Computed values

Within r2SCAN with HSE06 band edges, an interstitial H atom in Cu₃SbS₄ (space group Pmn2₁) (in the growth that favours it most) (remark: further charges may be stable) is found to have a formation energy at the VBM for charge state -1 of 1.58 eV.

NaAgPdSe2 (space group C2/m) was studied in hybrid DFT (HSE06), where its calculated direct band gap equals 1.90 eV.

Within DFT (r2SCAN), CuCrO₂ (cuprous chromite) (space group Cmcm) (-3% uniaxial strain along [100]) is found to have a highest Γ-point phonon frequency of the simulation cell of 744.9 1/cm, a largest local magnetic moment (spin contribution) of 2.534 Bohr magnetons, an energy relative to the unstrained structure of 7.037 meV per atom and an axial stress under uniaxial loading (tensile positive) of -7.008 GPa. In the lab, CuCrO2 (R-3m) shows an ordered moment of 2.8 μB (for Cr, give or take 0.2, the largest moment of an elliptical helix, at 5 K, by neutron diffraction, on a single crystal).

La₅AuGa₂ (space group I4/mcm) was studied in DFT (r2SCAN), where its total magnetic moment per atom equals 0.1 μ_B/atom.

Within DFT (r2SCAN), Mo2Cr3B4 (space group P21/c) is found to have an elastic shear modulus of 186 GPa, a Young's modulus of 460 GPa, a Poisson's ratio σ of 0.24, a calculated density of 7.58 g/cm^3, a modulus of hydrostatic compression of 291 GPa and a universal anisotropy of 0.23.

The (011) surface of Hf3SiC (space group Cmcm) was studied in DFT (r2SCAN), where its work function Φ equals 3.8 eV.

Within r2SCAN+rVV10 with HSE06 band edges, In on Ag's site in AgInTeS (space group Cc) (in the growth that favours it most) (remark: further charges may be stable) is found to have a formation energy for E_F in the middle of the band gap of 0.65 eV.

V2FeIr3 (space group Cmmm) was studied in PBEsol+SOC (remark: doubtful), where its total magnetic moment per atom equals 0.1 μ_B/atom.

Ca₂Te₂O₇ (space group Cm) was studied in DFT (r2SCAN), where its calculated electronic band gap E_g in the nonpolar reference state equals 0.58 eV.

Within DFT-PBEsol, Zr₆PtSb₂ (space group P6̄2m) (+3.6% biaxial strain in the (11-20) plane) is found to have a mean atomic volume of 22 Å³/atom.

Pt₆Bi₂As (space group C2/m) was studied in DFT (r2SCAN), where its number of 5d electrons per platinum atom in filled states equals 9.0, its Pt 5d-band center vs. E_F (occupied states) equals -3.34 eV, its number of 6s electrons per bismuth atom in filled states equals 1.9, its Bi 6s-band center vs. E_F (occupied states) equals -10.79 eV, its number of 6p electrons per bismuth atom in filled states equals 2.8 and its Bi 6p-band center vs. E_F (occupied states) equals -4.34 eV.

YCo2CP (space group Cmcm) was studied in DFT (r2SCAN), where its plasma frequency ω_p equals 2.07 eV, its rms band velocity at the Fermi level equals 1.93 ×10⁵ m/s, its ρ_0λ product equals 24.6 ×10⁻¹⁶ Ω m², its min. plasma freq. equals 1.80 eV, its highest plasma frequency ω_p in any direction equals 2.33 eV and its best-axis ρλ equals 19.4 ×10⁻¹⁶ Ω m².

Within r2SCAN and r2SCAN+rVV10, ZnInGaTe₂Se₂ (space group P1) (remark: signs depend on the cell's orientation) is found to have a r23 Pockels coefficient of 0.30 pm/V, a r61 Pockels coefficient of 0.29 pm/V, a r42 Pockels coefficient of 0.28 pm/V, a r13 Pockels coefficient of 0.06 pm/V, a r31 Pockels coefficient of 0.03 pm/V and a r51 Pockels coefficient of 0.00 pm/V.

Ba2CoO4 (space group P21/c) was studied in r2SCAN+U, where its elastic constant C11 equals 85.8 GPa, its elastic constant C12 equals 43.7 GPa, its elastic constant C13 equals 41.6 GPa, its elastic constant C22 equals 149 GPa, its elastic constant C23 equals 48.0 GPa and its elastic constant C33 equals 109 GPa.

Within hybrid DFT (HSE06), Bi substituting for Sb in Sc₄C₂SbP (space group P6̄m2) (1 in 4) is found to have a DOS near E_F (about ±0.4 eV) of 0.170 states/eV per atom.

Within r2SCAN+U, Cs₃MnO₄ (space group Imm2) is found to have a depth of the other spin channel's band edge below the valence band maximum of 1.19 eV and an E_CBM(opposite spin) − E_CBM of 0.58 eV.